Calculated properties

- 6H-SiC [P63mc], at 300 K: r2SCAN median mean free path of heat-carrying phonons 640 nm, median speed of heat-carrying phonons 7.1 km/s, median τ of heat-carrying phonons 87 ps
- O1-nickel(IV) oxide, point defect Cuᵢ, reservoirs: phases into which the host would decompose: r²SCAN+rVV10 with HSE06 band edges (remark: further charges may be stable) defect formation energy of the +2 charge state for E_F at the valence band edge -2.28 eV
- MgZrPd₂ [Fm-3m, cubic], (110) facet, 11.4 Å thick: r²SCAN+D3(BJ)-ATM density of states N(E) averaged over approximately E_F ± 0.2 eV 0.680 states/eV per atom
- orthorhombic yttrium(III) fluoride, P diffusing interstitially, 5+ charge state: r2SCAN (remark: 1 of the search's elastic bands or relaxations gave no result, which could hide a lower path) barrier to migration in the [0 1 0] direction 2.75 eV, E_m (3D, upper bound) 3.31 eV
- Sc₃ZnGa [Cmcm, orthorhombic]: r2SCAN net spin moment 0.35 Bohr magnetons per atom
- Hf2NbCu [P4/mmm]: r2SCAN Hf 5d projected DOS at the Fermi level (states/eV per Hf atom) 1.06, Nb 4d projected DOS at the Fermi level (states/eV per Nb atom) 1.24, Cu 3d projected DOS at the Fermi level (states/eV per Cu atom) 0.17
- Cd3TeS2 [Fdd2], interstitial H: r²SCAN+rVV10 with HSE06 band edges ε(-/+) − E_v 1.46 eV, E_c − ε(-/+) 0.21 eV
- chalcopyrite zinc tin antimonide: r2SCAN (remark: doubtful: the k-mesh, or the interpolation on it, may be too coarse) length of lattice vector a 6.364 Å, c-axis lattice parameter 12.50 Å [observed: a = 6.273, c = 12.546 Å (chalcopyrite, 298 K)]
- melt-quenched amorphous Si₂₄.₈Ba₁₂.₈O₆₂.₄: r²SCAN+rVV10 (remark: a learned potential made the glass) optical dielectric constant 2.61, ε(0) 8.72
- KCoZrS₃ [P2₁/m, monoclinic]: r2SCAN (remark: With all its spins parallel, the crystal lies 32 meV per spin above this order in r2SCAN, which is far less than in the model. So its spins don't follow the model, and none of these values can be relied on) average on-site plus induced spin moment μ_s per Co 1.79 Bohr magnetons
- Y12Co6Te [Im-3]: r2SCAN largest local moment 0.95 Bohr magnetons, saturation magnetization 0.05 T, abs((N_↑ − N_↓)/(N_↑ + N_↓)) at E_F 56 %, ferromagnetic stabilization energy relative to the lowest competing magnetic order 6 meV per magnetic atom
- V4As3 [C2/m]: r2SCAN Neel temperature 673 K, magnetic ordering temperature in the mean-field approximation 1210 K, θ_CW -744 K, magnon band width 757 meV, maximum magnon velocity 61 km/s
- AcTe2 [P4/nmm]: r²SCAN+rVV10 computed energy band gap 0.00 eV
- MoRh₆Ir₂ [C2/m, monoclinic]: r2SCAN real part of the dielectric constant at a wavelength of 633 nm -28, imaginary permittivity ε″ at 633 nm 42
- SnWMoS₆ [Cm, monoclinic]: rVV10 mean atomic volume 20.5 Å³ per atom
- chromium titanium aluminium carbide [P6₃/mmc, hexagonal]: PBEsol length of lattice vector a 2.882 Å, c-axis lattice parameter 17.68 Å, calculated density 5.300 g cm⁻³, mean nearest-neighbour distance 2.096 Å, min. Al–1NN distance 2.670 Å, maximum first-shell Al–neighbour separation r_max 2.882 Å [observed: a = 2.926, c = 17.867 Å (295 K, powder X-ray diffraction), density = 5.04 g/cm³ (ceramic)]
- CdHg₂ZnTeS₃ [Amm2, orthorhombic], shear strain of +4.5% between the [010] and [001] directions: PBEsol lowest Γ-point phonon frequency excluding acoustic modes (imaginary reported as negative) 23.80 cm-1
- LaAuZn₃ [I4mm, tetragonal]: r2SCAN La-site V_zz 8.20 ×10²¹ V/m², electric field gradient asymmetry η at the lanthanum nucleus 0.00, magnitude of the La quadrupole coupling constant 40.8 MHz, La NQR frequency ν_NQR (highest line) 8.75 MHz
- Pb₂Zr₃O₈ [C2/m, monoclinic]: mBJ computed min. direct gap 4.043 eV
- BaSr₂(PO₄)₂ [R-3m, rhombohedral], electrons: r²SCAN + spin-orbit coupling Seebeck coefficient S at T = 600 K and doping concentration 1e+18 cm⁻³ -700 μV K⁻¹, Seebeck coefficient S at T = 600 K and doping concentration 1e+19 cm⁻³ -501 μV K⁻¹, Seebeck coefficient S at T = 600 K and doping concentration 1e+20 cm⁻³ -304 μV K⁻¹, Seebeck coefficient S at T = 600 K and doping concentration 1e+21 cm⁻³ -116 μV K⁻¹
- Mg₃Zn₄Ga₄ [Immm, orthorhombic]: r2SCAN elastic modulus c44 40.0 GPa, elastic modulus c55 12.8 GPa, elastic modulus c66 12.0 GPa
- CoNi₆Zn [P4/mmm, tetragonal]: r2SCAN (remark: metallic, and in good metals electrons carry most of the heat) Pugh's ratio B/G 2.15, v_l 6.00 km/s, transverse speed of sound 3.22 km/s, mean sound velocity v_m 3.59 km/s, θ_D 484 K, minimum lattice thermal conductivity 1.4 W/m·K
- SrAl2O4 [P21], -1% biaxial strain in the (100) plane: HSE06 computed energy band gap 6.02 eV [observed: unstrained SrAl2O4 (P21): optical gap = 6.5 eV (onset of fundamental absorption in VUV spectra)]
- Li₁₂Mo₅O₁₇ [P-1, triclinic]: r²SCAN+U E_f -2.17 eV/atom